compound, space group, case, theory, result, experimental value
Ti2CuPd5, "I4/mmm, No. 139", -, r2SCAN meta-GGA, a 5.547 Å; lattice constant c 7.542 Å; crystal density 9.893 g/cm^3; average distance from each atom to its closest neighbor 2.721 Å; smallest first-neighbour distance of palladium 2.721 Å; longest Pd–neighbour distance in the first coordination sphere 2.774 Å, -
Bi2CdS4, "C2/m, No. 12", -, r²SCAN+rVV10, a 13.032 Å; cell parameter along the b axis 3.976 Å; lattice constant c 14.695 Å; β 116.31 deg, "a = 13.12, b = 3.986, c = 14.623 Å (single crystal, 296.2 K, single-crystal X-ray diffraction, on the paper's own axes)"
chalcopyrite LiInTe2, I-42d, -, r²SCAN+D4, a 6.457 Å; lattice constant c 12.615 Å, "a = 6.398, c = 12.46 Å (chalcopyrite)"
CoInSi, "P2_1/m, No. 11", (010)-plane biaxial strain: +3%, r2SCAN meta-GGA, a 4.765 Å; cell parameter along the b axis 3.839 Å; lattice constant c 5.447 Å; crystal density 7.057 g/cm^3; average distance from each atom to its closest neighbor 2.419 Å; smallest first-neighbour distance of silicon 2.273 Å, -
ScNb3C2P2, "P3m1, No. 156", +0.5% strain applied along the [1-100] axis, r2SCAN meta-GGA, a 3.315 Å; lattice constant c 11.81 Å; crystal density 6.067 g/cm^3; average distance from each atom to its closest neighbor 2.326 Å; smallest first-neighbour distance of niobium 2.231 Å; longest Nb–neighbour distance in the first coordination sphere 2.261 Å, -
Si7C, "Pmm2, No. 25", -2.4% strain applied along the [100] axis, r2SCAN meta-GGA, a 3.548 Å; cell parameter along the b axis 7.371 Å; lattice constant c 5.200 Å; crystal density 2.547 g/cm^3; average distance from each atom to its closest neighbor 2.130 Å; smallest first-neighbour distance of silicon 1.937 Å, -
GeSn3S6Te2, "P3m1, No. 156", -, r²SCAN+D3(BJ), a 3.693 Å; lattice constant c 24.64 Å; crystal density 4.998 g/cm^3; average distance from each atom to its closest neighbor 2.609 Å; smallest first-neighbour distance of germanium 2.496 Å; longest Ge–neighbour distance in the first coordination sphere 2.496 Å, -
Sc2SiS, "R-3m, No. 166", -, r2SCAN meta-GGA, a 3.747 Å; lattice constant c 18.95 Å; crystal density 3.244 g/cm^3; average distance from each atom to its closest neighbor 2.677 Å, -